First-principles data

Compound & Symmetry & Functional & Result & measured \\
\hline
Cu2MnGeTe2S2 & Fmm2 & r2SCAN shifted to the HSE06 gap & long-wavelength refractive index 3.16; ε_inf 9.99; index of refraction n for 589 nm light 3.26; birefringence Δn at long wavelengths 0.242; birefringence Δn at 589 nm 0.534; direct optical absorption onset E_onset at 1 μm⁻¹ 1.22 eV & - \\
C₁₃H₁₆N₄OS & P1̄ & r2SCAN+rVV10 shifted to the HSE06 gap & long-wavelength refractive index 1.79; ε_inf 3.22; index of refraction n for 589 nm light 1.85; birefringence Δn at long wavelengths 0.275; birefringence Δn at 589 nm 0.324; Abbe number (νd) 17 & - \\
PdH₂I₄ & P1̄ & r2SCAN+rVV10 shifted to the HSE06 gap & long-wavelength refractive index 2.26; ε_inf 5.11; index of refraction n for 589 nm light 2.64; birefringence Δn at long wavelengths 0.538; birefringence Δn at 589 nm 0.865; direct optical absorption onset E_onset at 1 μm⁻¹ 2.09 eV & - \\
C₈H₉BrN₂O₄ & P1̄ & r2SCAN+rVV10 shifted to the HSE06 gap & long-wavelength refractive index 1.72; ε_inf 2.96; index of refraction n for 589 nm light 1.75; birefringence Δn at long wavelengths 0.181; birefringence Δn at 589 nm 0.202; Abbe number (νd) 27 & - \\
PuBiK₂S₄ & P2/m & r2SCAN+rVV10 shifted to the HSE06 gap & long-wavelength refractive index 2.33; ε_inf 5.41; index of refraction n for 589 nm light 2.44; birefringence Δn at long wavelengths 0.206; birefringence Δn at 589 nm 0.261; direct optical absorption onset E_onset at 1 μm⁻¹ 2.77 eV & - \\
CsBiBeCl6 & P3 & r2SCAN+rVV10 shifted to the HSE06 gap & long-wavelength refractive index 1.78; ε_inf 3.18; index of refraction n for 589 nm light 1.82; birefringence Δn at long wavelengths 0.058; birefringence Δn at 589 nm 0.065; Abbe number (νd) 30 & - \\
C₁₅H₁₇NO₃ & P2₁ & r2SCAN+rVV10 shifted to the HSE06 gap & long-wavelength refractive index 1.67; ε_inf 2.80; index of refraction n for 589 nm light 1.70; birefringence Δn at long wavelengths 0.115; birefringence Δn at 589 nm 0.127; Abbe number (νd) 34 & - \\
TlNaK₂P₂ & Ibam & r2SCAN+rVV10 shifted to the HSE06 gap & long-wavelength refractive index 2.75; ε_inf 7.54; index of refraction n for 589 nm light 3.51; birefringence Δn at long wavelengths 0.216; birefringence Δn at 589 nm 0.216; direct optical absorption onset E_onset at 1 μm⁻¹ 1.59 eV & - \\
C₉H₁₁BrN₂O₄ & P2₁ & r2SCAN+rVV10 shifted to the HSE06 gap & long-wavelength refractive index 1.73; ε_inf 3.00; index of refraction n for 589 nm light 1.78; birefringence Δn at long wavelengths 0.231; birefringence Δn at 589 nm 0.272; Abbe number (νd) 21 & - \\
Mg₃K₂RbH₉ & R3̄m & r2SCAN shifted to the HSE06 gap & long-wavelength refractive index 1.72; ε_inf 2.96; index of refraction n for 589 nm light 1.76; birefringence Δn at long wavelengths 0.017; birefringence Δn at 589 nm 0.020; Abbe number (νd) 25 & - \\
ScVPt2Sn2 & Pmn21 & r2SCAN shifted to the HSE06 gap & long-wavelength refractive index 5.79; ε_inf 33.5; index of refraction n for 589 nm light 3.81; birefringence Δn at long wavelengths 0.338; birefringence Δn at 589 nm 0.641; direct optical absorption onset E_onset at 1 μm⁻¹ 0.40 eV & - \\
MgFeO₅P & Cc & r2SCAN+U shifted to the HSE06 gap & long-wavelength refractive index 1.82; ε_inf 3.31; index of refraction n for 589 nm light 1.87; birefringence Δn at long wavelengths 0.199; birefringence Δn at 589 nm 0.250; Abbe number (νd) 20 & - \\
MgFeVP₄O₁₄ & P1 & r2SCAN+U shifted to the HSE06 gap & long-wavelength refractive index 1.69; ε_inf 2.86; index of refraction n for 589 nm light 1.74; birefringence Δn at long wavelengths 0.062; birefringence Δn at 589 nm 0.086; direct optical absorption onset E_onset at 1 μm⁻¹ 2.40 eV & - \\
AcPb₂NaSe₄ & I4/mmm & r2SCAN shifted to the HSE06 gap+SOC & long-wavelength refractive index 3.55; ε_inf 12.6; index of refraction n for 589 nm light 3.99; birefringence Δn at long wavelengths 0.127; birefringence Δn at 589 nm 0.086; direct optical absorption onset E_onset at 1 μm⁻¹ 0.59 eV & - \\
GdTl₂NaF₆ & I4/m & r2SCAN shifted to the HSE06 gap & long-wavelength refractive index 1.71; ε_inf 2.94; index of refraction n for 589 nm light 1.74; birefringence Δn at long wavelengths 0.000; birefringence Δn at 589 nm 0.002; Abbe number (νd) 35 & - \\
Rb₅FrF₆ & C2/m & r2SCAN shifted to the HSE06 gap & long-wavelength refractive index 1.47; ε_inf 2.15; index of refraction n for 589 nm light 1.48; birefringence Δn at long wavelengths 0.000; birefringence Δn at 589 nm 0.000; Abbe number (νd) 85 & - \\
YScF6 & Fm-3m & r2SCAN shifted to the HSE06 gap & long-wavelength refractive index 1.38; ε_inf 1.91; index of refraction n for 589 nm light 1.39; Abbe number (νd) 86; direct optical absorption onset E_onset at 1 μm⁻¹ 9.69 eV; computed absorption threshold measured from the band-gap energy 0.32 eV & - \\
NpCaTl₂S₄ & P2/m & r2SCAN+rVV10 shifted to the HSE06 gap & long-wavelength refractive index 2.56; ε_inf 6.57; index of refraction n for 589 nm light 2.83; birefringence Δn at long wavelengths 0.141; birefringence Δn at 589 nm 0.184; direct optical absorption onset E_onset at 1 μm⁻¹ 2.21 eV & - \\
OsRuTe₄ & P2/m & r2SCAN shifted to the HSE06 gap & long-wavelength refractive index 3.93; ε_inf 15.4; index of refraction n for 589 nm light 4.87; birefringence Δn at long wavelengths 0.364; birefringence Δn at 589 nm 0.940; direct optical absorption onset E_onset at 1 μm⁻¹ 1.74 eV & - \\
NaSeBr₄ & P1̄ & r2SCAN+rVV10 shifted to the HSE06 gap & long-wavelength refractive index 3.15; ε_inf 9.92; birefringence Δn at long wavelengths 1.851; birefringence Δn at 589 nm 2.596; direct optical absorption onset E_onset at 1 μm⁻¹ 1.09 eV; computed absorption threshold measured from the band-gap energy 0.27 eV & - \\
Ba₅P₃O₁₂Cl & P6₃/m & r2SCAN shifted to the HSE06 gap & long-wavelength refractive index 1.71; ε_inf 2.91; index of refraction n for 589 nm light 1.72; birefringence Δn at long wavelengths 0.004; birefringence Δn at 589 nm 0.005; Abbe number (νd) 64 & refractive index = 1.696 (at 589 nm, in the basal plane) \\
Bi₄GeS₇ & Cm & r2SCAN+rVV10 shifted to the HSE06 gap & long-wavelength refractive index 3.71; ε_inf 13.8; index of refraction n for 589 nm light 4.66; birefringence Δn at long wavelengths 0.507; birefringence Δn at 589 nm 1.011; direct optical absorption onset E_onset at 1 μm⁻¹ 1.60 eV & - \\
RaSbO₂I & Cmcm & r2SCAN+rVV10 shifted to the HSE06 gap & long-wavelength refractive index 2.06; ε_inf 4.24; index of refraction n for 589 nm light 2.12; birefringence Δn at long wavelengths 0.089; birefringence Δn at 589 nm 0.095; Abbe number (νd) 23 & - \\
Al₂Zn₃SeS₅ & R3 & r2SCAN shifted to the HSE06 gap & long-wavelength refractive index 2.25; ε_inf 5.07; index of refraction n for 589 nm light 2.34; birefringence Δn at long wavelengths 0.017; birefringence Δn at 589 nm 0.018; Abbe number (νd) 20 & - \\
PdBaNaH₃ & P6₃/mmc & r2SCAN shifted to the HSE06 gap & long-wavelength refractive index 2.30; ε_inf 5.31; index of refraction n for 589 nm light 2.50; birefringence Δn at long wavelengths 0.227; birefringence Δn at 589 nm 0.294; direct optical absorption onset E_onset at 1 μm⁻¹ 2.89 eV & - \\
In2SBr & C2/m & r2SCAN+rVV10 shifted to the HSE06 gap & long-wavelength refractive index 2.62; ε_inf 6.88; index of refraction n for 589 nm light 3.05; birefringence Δn at long wavelengths 0.280; birefringence Δn at 589 nm 0.605; direct optical absorption onset E_onset at 1 μm⁻¹ 1.93 eV & - \\
ZrCu₃LiSe₄ & P4̄3m & r2SCAN shifted to the HSE06 gap & long-wavelength refractive index 2.52; ε_inf 6.36; index of refraction n for 589 nm light 2.72; Abbe number (νd) 9.2; direct optical absorption onset E_onset at 1 μm⁻¹ 2.90 eV; computed absorption threshold measured from the band-gap energy 0.23 eV & - \\
Cs₂PoF₆ & P3̄m1 & r2SCAN shifted to the HSE06 gap+SOC & long-wavelength refractive index 1.63; ε_inf 2.65; index of refraction n for 589 nm light 1.65; birefringence Δn at long wavelengths 0.024; birefringence Δn at 589 nm 0.024; Abbe number (νd) 34 & - \\
Bi₂Na₃SbS₆ & C2/m & r2SCAN shifted to the HSE06 gap+SOC & long-wavelength refractive index 3.05; ε_inf 9.27; index of refraction n for 589 nm light 3.72; birefringence Δn at long wavelengths 0.302; birefringence Δn at 589 nm 0.741; direct optical absorption onset E_onset at 1 μm⁻¹ 1.68 eV & - \\
Al₅Bi₃S₁₂ & Ia3̄d & r2SCAN shifted to the HSE06 gap+SOC & long-wavelength refractive index 2.94; ε_inf 8.63; index of refraction n for 589 nm light 3.44; direct optical absorption onset E_onset at 1 μm⁻¹ 2.30 eV; computed absorption threshold measured from the band-gap energy 0.06 eV; direct optical absorption onset E_onset at 10 μm⁻¹ 2.54 eV & - \\
V₂CoMg₂O₈ & Cmce & r2SCAN+U shifted to the HSE06 gap & long-wavelength refractive index 2.09; ε_inf 4.37; index of refraction n for 589 nm light 2.17; birefringence Δn at long wavelengths 0.110; birefringence Δn at 589 nm 0.128; Abbe number (νd) 20 & - \\
BiLuO₃ & Pnma & r2SCAN shifted to the HSE06 gap+SOC & long-wavelength refractive index 2.32; ε_inf 5.40; index of refraction n for 589 nm light 2.43; birefringence Δn at long wavelengths 0.083; birefringence Δn at 589 nm 0.093; Abbe number (νd) 17 & - \\